Computed values

Li2Ag2IrO4 (#84) by r²SCAN => energy of formation -0.91 eV/atom
ScPt2In (#225) by GGA-PBEsol => lowest optical phonon at the zone centre (negative if imaginary) 65.67 cm⁻¹
CsCl-type RhY by GGA-PBEsol => density 8.236 g/cm³, mean distance to the nearest neighbour 2.929 Å, lattice constant a 3.382 Å, mean distance from the Y site to its 8 nearest neighbours 2.929 Å; vs experiment: a = 3.41 Å (CsCl type, 298 K)
alpha-sodium metaaluminate by PET-OMAD-S (machine-learned potential) => mean lattice thermal conductivity at 300 K 18.18 W/(m K), lattice thermal conductivity across the c axis at 300 K 22.10 W/(m K), lattice thermal conductivity along the c axis at 300 K 10.34 W/(m K), mean lattice thermal conductivity at 300 K with a single isotope of each element 18.19 W/(m K)
LiInO2 (lithium indium oxide) (#141) by HSE06@PBE => calculated band gap 3.36 eV; vs experiment: band gap = 4.0 eV (tetragonal, powder, UV-vis diffuse reflectance)
SmThMg2 (#225) by r²SCAN (remark: 4f levels left out) => calculated band gap 0.00 eV
LaPdIn4 (#63) by r²SCAN => shear modulus 31.8 GPa, Young's modulus 83 GPa
HfBeB (#194) by r²SCAN+rVV10 => volume 11.2 Å³/atom
CsRb3F4 (#221) by GGA-PBEsol => energy of formation -2.67 eV/atom
Ta3NbTi2C6 (#6) by SevenNet-l3i5 (machine-learned potential) (remark: without LO-TO splitting) => top optical phonon 680 cm-1
cubic strontium fluoride (#225), 15 GPa by PET-OMAD-S (machine-learned potential) => mean lattice thermal conductivity at 300 K 28.52 W/(m K), mean lattice thermal conductivity at 300 K with a single isotope of each element 28.66 W/(m K); vs experiment: SrF2 (Fm-3m) at ambient pressure: thermal conductivity = 0.1 W/(cm K)
Nb3SbS6 (#193) by r²SCAN => density 4.84 g/cm³, energy above competing phases 18 meV/atom, cohesive energy 5.05 eV/atom
FeB-type YPt by GGA-PBEsol => density of states within about 0.2 eV of the Fermi level 0.570 states/eV per atom, melting point 1915 K; vs experiment: melting point = 1595 °C
AlInN2 (#166) by GGA-PBEsol => calculated band gap 1.93 eV; vs experiment: Al0.5In0.5N (alloy, wurtzite, P63mc): optical gap = 2.56 eV (film, sputtered on sapphire, degenerate n-type 10^20-10^21 cm-3, Burstein-Moss shifted)
KHf2SbO6 (#160) by r²SCAN => energy above competing phases 62 meV/atom
CdMgS2 (#156) by GGA-PBEsol (remark: without LO-TO splitting) => top optical phonon 328 cm-1
rock-salt titanium monocarbide, biaxially strained by +2.4% in the (001) plane, cell otherwise fixed by GGA-PBEsol => density of states within about 0.2 eV of the Fermi level 0.155 states/eV per atom, mean Fermi velocity 5.561 10⁵ m/s, Drude plasma energy (mean over directions) 3.497 eV, Drude plasma energy (in the basal plane) 3.529 eV, Drude plasma energy (along c) 3.432 eV, resistivity times mean free path, ρλ (mean over directions) 24.54 10⁻¹⁶ Ω m²
PbBi2CuO5 (P-1) by r²SCAN => density 8.08 g/cm³, energy above competing phases 48 meV/atom, cohesive energy 3.96 eV/atom
ScSiO2(PO4) (#1) by r²SCAN => energy of formation -2.96 eV/atom
VMn4Al8 (#139) by GGA-PBE => lattice constant a 8.520 Å, lattice constant c 5.140 Å
CaBePH (#156) by a calculation of effective masses (r²SCAN on HSE06's structure, without spin-orbit coupling) => hole mass in the lightest direction 0.44 mₑ, hole mass in the heaviest direction 0.55 mₑ, holes' distance to the next band at their edge 0.75 eV, electrons' least distance to the next band, among the states near their edge 1.79 eV, holes' least distance to the next band, among the states near their edge 0.68 eV
AlSb (F-43m), +4.5% biaxial strain in the (001) plane by PBE+SOC => energy relative to the unstrained cell 27.18 meV/atom, mean in-plane stress, positive in tension 3.061 GPa
ZrTiN2 (#59) by WC (remark: doubtful: it includes the strain energy of another functional's geometry) => energy of formation -1.89 eV/atom
RbCuTe (P63/mmc) by PET-OMAD, quasi-harmonic to first order (on a structure that the potential relaxed and DFT didn't) => mean linear thermal expansion at 300 K by a learned potential 20.5 10⁻⁶/K, thermal expansion along a at 300 K by a learned potential 2.3 10⁻⁶/K, thermal expansion along b at 300 K by a learned potential 2.3 10⁻⁶/K, thermal expansion along c at 300 K by a learned potential 56.9 10⁻⁶/K